FeO [C2/m, No. 12]; DFT-HSE06; maximum atomic magnetic moment μ_max: 3.39 μ_B; magnetisation μ0M: 0.00 T; energy gain of the FM state over the most stable alternative spin configuration: -54 meV per magnetic atom; vs expt.: FeO (Fm-3m): ordered moment 4.03 μB (for Fe, for the composition Fe₀.₉₉O, at 8 K, by neutron diffraction, on a powder)
CrOF3 [P41]; r2SCAN+U; maximum atomic magnetic moment μ_max: 0.89 μ_B; magnetisation μ0M: 0.20 T; energy gain of the FM state over the most stable alternative spin configuration: 2 meV per magnetic atom
AcNpO4 [R-3m]; r2SCAN+U (remark: the magnetic order is undecided); maximum atomic magnetic moment μ_max: 1.85 μ_B; magnetisation μ0M: 0.26 T; energy gain of the FM state over the most stable alternative spin configuration: 0.0 meV per magnetic atom
ZrReSi [P4/nmm]; DFT-r2SCAN (remark: the magnetic order is undecided); maximum atomic magnetic moment μ_max: 0.20 μ_B; magnetisation μ0M: 0.07 T; absolute value of the spin polarization at EF: 3 %; energy gain of the FM state over the most stable alternative spin configuration: 3 meV per magnetic atom
LiFe₆Ge₆ [P6/mmm, No. 191]; DFT-r2SCAN; maximum atomic magnetic moment μ_max: 2.39 μ_B; magnetisation μ0M: 0.00 T; absolute value of the spin polarization at EF: 0.00 %; energy gain of the FM state over the most stable alternative spin configuration: -37 meV per magnetic atom
CaLaCrVO₆ [Pc, No. 7]; r2SCAN+U; maximum atomic magnetic moment μ_max: 2.32 μ_B; magnetisation μ0M: 0.00 T
YAuRu₂O₆ [P3̄, No. 147]; DFT-r2SCAN (remark: the magnetic order is undecided); maximum atomic magnetic moment μ_max: 1.35 μ_B; magnetisation μ0M: 0.00 T; absolute value of the spin polarization at EF: 2 %; energy gain of the FM state over the most stable alternative spin configuration: -25 meV per magnetic atom
TiV₂S₇ [Pmmn, No. 59]; r2SCAN+rVV10 (remark: the magnetic order is undecided); maximum atomic magnetic moment μ_max: 1.03 μ_B; magnetisation μ0M: 0.13 T; absolute value of the spin polarization at EF: 84 %; energy gain of the FM state over the most stable alternative spin configuration: 3 meV per magnetic atom
Fe2Co3Sb [P-3m1]; DFT-r2SCAN; maximum atomic magnetic moment μ_max: 3.19 μ_B; magnetisation μ0M: 1.72 T; absolute value of the spin polarization at EF: 61 %; energy gain of the FM state over the most stable alternative spin configuration: 34 meV per magnetic atom
CaTiGe [P4/nmm, No. 129]; DFT-r2SCAN; maximum atomic magnetic moment μ_max: 1.07 μ_B; magnetisation μ0M: 0.27 T; absolute value of the spin polarization at EF: 65 %; energy gain of the FM state over the most stable alternative spin configuration: 5 meV per magnetic atom
Fe2Co5Be [Pbam]; DFT-r2SCAN; maximum atomic magnetic moment μ_max: 2.90 μ_B; magnetisation μ0M: 1.90 T; absolute value of the spin polarization at EF: 55 %; energy gain of the FM state over the most stable alternative spin configuration: 140 meV per magnetic atom
Sr₈Fe₇WO₂₄ [Pm3̄m, No. 221]; r2SCAN+U; maximum atomic magnetic moment μ_max: 3.81 μ_B; magnetisation μ0M: 0.74 T; absolute value of the spin polarization at EF: 100 %; energy gain of the FM state over the most stable alternative spin configuration: 6 meV per magnetic atom
Mn₂B [P6₂22, No. 180]; DFT-r2SCAN; maximum atomic magnetic moment μ_max: 2.55 μ_B; magnetisation μ0M: 0.00 T; absolute value of the spin polarization at EF: 0.00 %; energy gain of the FM state over the most stable alternative spin configuration: -315 meV per magnetic atom
Ti₂Zn₃Si [P6₃/mmc, No. 194]; DFT-r2SCAN; maximum atomic magnetic moment μ_max: 0.78 μ_B; magnetisation μ0M: 0.00 T; absolute value of the spin polarization at EF: 0.00 %; energy gain of the FM state over the most stable alternative spin configuration: -7 meV per magnetic atom
Ag₆Mn₅AuF₃₆ [P1̄, No. 2]; r2SCANh (remark: the magnetic order is undecided); maximum atomic magnetic moment μ_max: 2.44 μ_B; magnetisation μ0M: 0.19 T; energy gain of the FM state over the most stable alternative spin configuration: -13 meV per magnetic atom
PdInF₅ [P2₁, No. 4]; DFT-r2SCAN; maximum atomic magnetic moment μ_max: 1.39 μ_B; magnetisation μ0M: 0.00 T; energy gain of the FM state over the most stable alternative spin configuration: -44 meV per magnetic atom
CuAl15Sn8O32 [P1]; DFT-r2SCAN (remark: the magnetic order is undecided); maximum atomic magnetic moment μ_max: 0.70 μ_B; magnetisation μ0M: 0.03 T; energy gain of the FM state over the most stable alternative spin configuration: 0.0 meV per magnetic atom
Ti₁₅VO₂₄ [P1, No. 1]; DFT-r2SCAN (remark: the magnetic order is undecided); maximum atomic magnetic moment μ_max: 1.76 μ_B; magnetisation μ0M: 0.05 T; energy gain of the FM state over the most stable alternative spin configuration: 2 meV per magnetic atom
V₅O₄ [C2/m, No. 12]; DFT-r2SCAN; maximum atomic magnetic moment μ_max: 1.77 μ_B; magnetisation μ0M: 0.00 T
Rb8Li8Mg7NiO16 [Cm]; DFT-r2SCAN (remark: the magnetic order is undecided); maximum atomic magnetic moment μ_max: 1.54 μ_B; magnetisation μ0M: 0.04 T; energy gain of the FM state over the most stable alternative spin configuration: 0.0 meV per magnetic atom
Sc₂TcO₅ [C2/c, No. 15]; DFT-r2SCAN; maximum atomic magnetic moment μ_max: 1.59 μ_B; magnetisation μ0M: 0.00 T; energy gain of the FM state over the most stable alternative spin configuration: -144 meV per magnetic atom
HfFeCu₂ [R3m, No. 160]; DFT-r2SCAN (remark: the magnetic order is undecided); maximum atomic magnetic moment μ_max: 2.42 μ_B; magnetisation μ0M: 0.36 T; absolute value of the spin polarization at EF: 9 %; energy gain of the FM state over the most stable alternative spin configuration: 0.0 meV per magnetic atom
MgFeCr₄O₈ [F4̄3m, No. 216]; r2SCAN+U (remark: the magnetic order is undecided); maximum atomic magnetic moment μ_max: 3.31 μ_B; magnetisation μ0M: 0.16 T
PrTb3 [P63/mmc]; DFT-r2SCAN (remark: 4f moments left out; the magnetic order is undecided); maximum atomic magnetic moment μ_max: 0.21 μ_B; magnetisation μ0M: 0.00 T; absolute value of the spin polarization at EF: 0.00 %; energy gain of the FM state over the most stable alternative spin configuration: -4 meV per magnetic atom
Ni2NbO5 [Pbcn]; r2SCAN+U; maximum atomic magnetic moment μ_max: 1.66 μ_B; magnetisation μ0M: 0.00 T; energy gain of the FM state over the most stable alternative spin configuration: -40 meV per magnetic atom
Ca3GeN [Pm-3m]; DFT-r2SCAN; maximum atomic magnetic moment μ_max: 0.30 μ_B; magnetisation μ0M: 0.06 T; absolute value of the spin polarization at EF: 44 %; energy gain of the FM state over the most stable alternative spin configuration: 8 meV per magnetic atom
Sc₃Ag₄ [I4/mmm, No. 139]; DFT-r2SCAN; maximum atomic magnetic moment μ_max: 0.35 μ_B; magnetisation μ0M: 0.00 T; absolute value of the spin polarization at EF: 0.00 %; energy gain of the FM state over the most stable alternative spin configuration: -6 meV per magnetic atom
MnFeSi₂ [P2₁, No. 4]; DFT-r2SCAN; maximum atomic magnetic moment μ_max: 2.15 μ_B; magnetisation μ0M: 0.79 T; absolute value of the spin polarization at EF: 77 %; energy gain of the FM state over the most stable alternative spin configuration: 9 meV per magnetic atom
LiFeGa₂Mo₂O₈ [Cm, No. 8]; r2SCAN+U; maximum atomic magnetic moment μ_max: 3.74 μ_B; magnetisation μ0M: 0.00 T; energy gain of the FM state over the most stable alternative spin configuration: -239.6 meV per magnetic atom
Ni₆GaO₈ [Fm3̄m, No. 225]; DFT-r2SCAN; maximum atomic magnetic moment μ_max: 1.54 μ_B; magnetisation μ0M: 0.00 T; absolute value of the spin polarization at EF: 0.00 %; energy gain of the FM state over the most stable alternative spin configuration: -78 meV per magnetic atom
cementite (Fe₃C); DFT-r2SCAN; maximum atomic magnetic moment μ_max: 2.45 μ_B; magnetisation μ0M: 2.11 T; absolute value of the spin polarization at EF: 42 %; energy gain of the FM state over the most stable alternative spin configuration: 130 meV per magnetic atom; vs expt.: saturation magnetisation 1.5 T
InVO₂ [C2/m, No. 12]; r2SCAN+U (remark: the magnetic order is undecided); maximum atomic magnetic moment μ_max: 1.51 μ_B; magnetisation μ0M: 0.00 T; absolute value of the spin polarization at EF: 0.00 %